{"compound": "tetragonal ordered In₀.₅Ga₀.₂₅Al₀.₂₅As", "space_group": "P-4m2, No. 115", "method": "DFT-r2SCAN", "lowest Γ-point phonon frequency excluding acoustic modes (imaginary reported as negative) [cm⁻¹]": 52.99, "α_V/3 (300 K) [ppm/K]": 5.616, "heat-capacity-weighted average of the mode Grüneisen parameters at room temperature": 0.729, "isobaric heat capacity C_p at room temperature [J/(mol K)]": 46.60, "entropy (298.15 K) [J/(mol K)]": 67.64}
{"compound": "cubic Nb₃Ni₃C", "space_group": "Fd-3m, No. 227", "method": "PBEsol+DMFT at 600 K with a fixed double counting", "percentage of magnetic-ion-derived states at the poorer edge of the DMFT gap E_g, reported as 0 if E_g is zero or set by a wide band [%]": 0.00, "electronic heat capacity coefficient by DMFT [mJ/(mol K²)]": 27.3}
{"compound": "monoclinic AlNbO₄", "method": "PET-OMAD-S (machine-learned potential)", "lowest Γ-point phonon frequency excluding acoustic modes (imaginary reported as negative) [cm⁻¹]": 118.9, "α_V/3 (300 K) [ppm/K]": 3.640, "heat-capacity-weighted average of the mode Grüneisen parameters at room temperature": 0.779, "isobaric heat capacity C_p at room temperature [J/(mol K)]": 106.86, "entropy (298.15 K) [J/(mol K)]": 92.16, "experiment": "heat capacity 98.88 J/(mol K) (polycrystal, 273 K, DSC)"}
{"compound": "orthorhombic NbZr₂C₂", "space_group": "Immm, No. 71", "method": "PBEsol+DMFT", "γ_el [mJ/(mol K²)]": 6.285}
{"compound": "LaPdCuGe2", "space_group": "I-4m2", "method": "DFT-r2SCAN", "convex hull distance ΔE_hull [meV/atom]": 2, "atomisation energy per atom [eV/atom]": 4.68, "density of states at the Fermi energy [per eV per atom]": 0.36, "Sommerfeld parameter γ from the bare DOS at E_F [mJ/(mol K²)]": 4.20, "calculated density [g/cm³]": 8.00}
{"compound": "monoclinic Ti₃Pd₂Cu₂As₄", "space_group": "Pm, No. 6", "method": "DFT-r2SCAN", "convex hull distance ΔE_hull [meV/atom]": 63, "atomisation energy per atom [eV/atom]": 4.39, "density of states at the Fermi energy [per eV per atom]": 0.47, "Sommerfeld parameter γ from the bare DOS at E_F [mJ/(mol K²)]": 12.2, "calculated density [g/cm³]": 7.32}
{"compound": "monoclinic Ta₂PdS₆", "space_group": "C2/m, No. 12", "method": "r2SCAN+rVV10", "convex hull distance ΔE_hull [meV/atom]": 0.0, "atomisation energy per atom [eV/atom]": 5.38, "density of states at the Fermi energy [per eV per atom]": 0.07, "Sommerfeld parameter γ from the bare DOS at E_F [mJ/(mol K²)]": 1.53, "calculated density [g/cm³]": 6.25, "formation energy per atom including spin-orbit coupling [eV/atom]": -0.978}
{"compound": "Ni2GeP", "space_group": "Pbcm", "method": "DFT-r2SCAN", "convex hull distance ΔE_hull [meV/atom]": 30, "atomisation energy per atom [eV/atom]": 4.51, "density of states at the Fermi energy [per eV per atom]": 0.48, "Sommerfeld parameter γ from the bare DOS at E_F [mJ/(mol K²)]": 4.56, "calculated density [g/cm³]": 7.08}
{"compound": "hexagonal ZrIrGa", "space_group": "P-62m, No. 189", "method": "DFT-r2SCAN", "convex hull distance ΔE_hull [meV/atom]": 0.0, "atomisation energy per atom [eV/atom]": 6.15, "density of states at the Fermi energy [per eV per atom]": 0.49, "Sommerfeld parameter γ from the bare DOS at E_F [mJ/(mol K²)]": 3.42, "calculated density [g/cm³]": 11.39, "formation energy per atom including spin-orbit coupling [eV/atom]": -0.928}
{"compound": "monoclinic Tb(SO₄)F·H₂O", "space_group": "P2₁/c, No. 14", "method": "DFT-r2SCAN", "heat capacity at 50 K and constant volume [J/(mol K)]": 27, "heat capacity at 100 K and constant volume [J/(mol K)]": 70, "heat capacity at 200 K and constant volume [J/(mol K)]": 124, "heat capacity at 298 K and constant volume [J/(mol K)]": 156, "heat capacity at 600 K and constant volume [J/(mol K)]": 201, "heat capacity at 1000 K and constant volume [J/(mol K)]": 221}
{"compound": "triclinic Li₂Cr₂(HPO₄)₃(PO₄)", "space_group": "P1, No. 1", "method": "r2SCAN+U", "convex hull distance ΔE_hull [meV/atom]": 31, "density of states at the Fermi energy [per eV per atom]": 0.14, "Sommerfeld parameter γ from the bare DOS at E_F [mJ/(mol K²)]": 9.2, "calculated density [g/cm³]": 3.05}
{"compound": "Y2Te3", "space_group": "Fddd", "method": "r2SCAN+rVV10", "phonon contribution to the entropy (T = 50 K) [J/(mol K)]": 34.5, "phonon contribution to the entropy (T = 100 K) [J/(mol K)]": 90.5, "phonon contribution to the entropy (T = 200 K) [J/(mol K)]": 167.0, "phonon contribution to the entropy (T = 298 K) [J/(mol K)]": 214.5, "phonon contribution to the entropy (T = 600 K) [J/(mol K)]": 300.5, "phonon contribution to the entropy (T = 1000 K) [J/(mol K)]": 364.0}
{"compound": "CaScCuTe3", "space_group": "Cmcm", "method": "DFT-PBEsol", "lowest Γ-point phonon frequency excluding acoustic modes (imaginary reported as negative) [cm⁻¹]": 42.34, "α_V/3 (300 K) [ppm/K]": 17.02, "heat-capacity-weighted average of the mode Grüneisen parameters at room temperature": 1.543, "isobaric heat capacity C_p at room temperature [J/(mol K)]": 148.20, "entropy (298.15 K) [J/(mol K)]": 250.08}
{"compound": "orthorhombic CaLaMg₄Ir₂", "space_group": "Amm2, No. 38", "method": "DFT-r2SCAN", "convex hull distance ΔE_hull [meV/atom]": 21, "atomisation energy per atom [eV/atom]": 3.82, "density of states at the Fermi energy [per eV per atom]": 0.49, "Sommerfeld parameter γ from the bare DOS at E_F [mJ/(mol K²)]": 9.20, "calculated density [g/cm³]": 6.08, "formation energy per atom including spin-orbit coupling [eV/atom]": -0.413}
{"compound": "rhombohedral VS₂", "space_group": "R-3m, No. 166", "method": "PBEsol+DMFT", "remark": "not the ground state", "γ_el [mJ/(mol K²)]": 9.642}
{"compound": "trigonal Mn₄Zn₂CN", "space_group": "P-3m1, No. 164", "method": "DFT-r2SCAN", "convex hull distance ΔE_hull [meV/atom]": 44, "atomisation energy per atom [eV/atom]": 3.75, "density of states at the Fermi energy [per eV per atom]": 0.53, "Sommerfeld parameter γ from the bare DOS at E_F [mJ/(mol K²)]": 10.00, "calculated density [g/cm³]": 6.75}
{"compound": "orthorhombic PrBS₃", "space_group": "Pna2₁, No. 33", "method": "DFT-r2SCAN", "heat capacity at 50 K and constant volume [J/(mol K)]": 26.5, "heat capacity at 100 K and constant volume [J/(mol K)]": 58.5, "heat capacity at 200 K and constant volume [J/(mol K)]": 88.5, "heat capacity at 298 K and constant volume [J/(mol K)]": 102.0, "heat capacity at 600 K and constant volume [J/(mol K)]": 117.0, "heat capacity at 1000 K and constant volume [J/(mol K)]": 121.5}
{"compound": "tetragonal Tl₂PbSn", "space_group": "P4mm, No. 99", "method": "r2SCAN+rVV10", "convex hull distance ΔE_hull [meV/atom]": 42, "atomisation energy per atom [eV/atom]": 2.79, "density of states at the Fermi energy [per eV per atom]": 0.42, "Sommerfeld parameter γ from the bare DOS at E_F [mJ/(mol K²)]": 3.96, "calculated density [g/cm³]": 10.46, "formation energy per atom including spin-orbit coupling [eV/atom]": 0.041}
{"compound": "monoclinic Y₂CuB₄O₁₀", "space_group": "P2₁/c, No. 14", "method": "DFT-r2SCAN", "phonon contribution to the entropy (T = 50 K) [J/(mol K)]": 7, "phonon contribution to the entropy (T = 100 K) [J/(mol K)]": 37, "phonon contribution to the entropy (T = 200 K) [J/(mol K)]": 121, "phonon contribution to the entropy (T = 298 K) [J/(mol K)]": 206, "phonon contribution to the entropy (T = 600 K) [J/(mol K)]": 422, "phonon contribution to the entropy (T = 1000 K) [J/(mol K)]": 615}
{"compound": "1T-TiTe₂", "system": "(11-20)-plane biaxial strain: -3%", "method": "PBEsol+DMFT", "γ_el [mJ/(mol K²)]": 3.726}
{"compound": "orthorhombic Ca₂Rh₃As₃", "space_group": "Immm, No. 71", "method": "r2SCAN, quasi-harmonic to first order, at constant pressure, with the electrons' part, if any", "heat capacity at constant pressure at room temperature (r2SCAN) [J/(mol K)]": 195.2}
{"compound": "MgNi3Sc4", "space_group": "Im-3m", "method": "DFT-PBEsol", "α_V/3 (300 K) [ppm/K]": 15.76, "heat-capacity-weighted average of the mode Grüneisen parameters at room temperature": 1.886, "isobaric heat capacity C_p at room temperature [J/(mol K)]": 196.00, "entropy (298.15 K) [J/(mol K)]": 274.80}
{"compound": "orthorhombic SrCaZnAsP", "space_group": "Cmc2₁, No. 36", "method": "DFT-r2SCAN", "heat capacity at 50 K and constant volume [J/(mol K)]": 37.0, "heat capacity at 100 K and constant volume [J/(mol K)]": 80.5, "heat capacity at 200 K and constant volume [J/(mol K)]": 110.0, "heat capacity at 298 K and constant volume [J/(mol K)]": 117.5, "heat capacity at 600 K and constant volume [J/(mol K)]": 123.0, "heat capacity at 1000 K and constant volume [J/(mol K)]": 124.0}
{"compound": "cubic Nb₂CrRu", "space_group": "Fm-3m, No. 225", "method": "DFT-r2SCAN", "lowest Γ-point phonon frequency excluding acoustic modes (imaginary reported as negative) [cm⁻¹]": 211.0, "α_V/3 (300 K) [ppm/K]": 5.700, "heat-capacity-weighted average of the mode Grüneisen parameters at room temperature": 1.622, "isobaric heat capacity C_p at room temperature [J/(mol K)]": 93.76, "entropy (298.15 K) [J/(mol K)]": 111.20}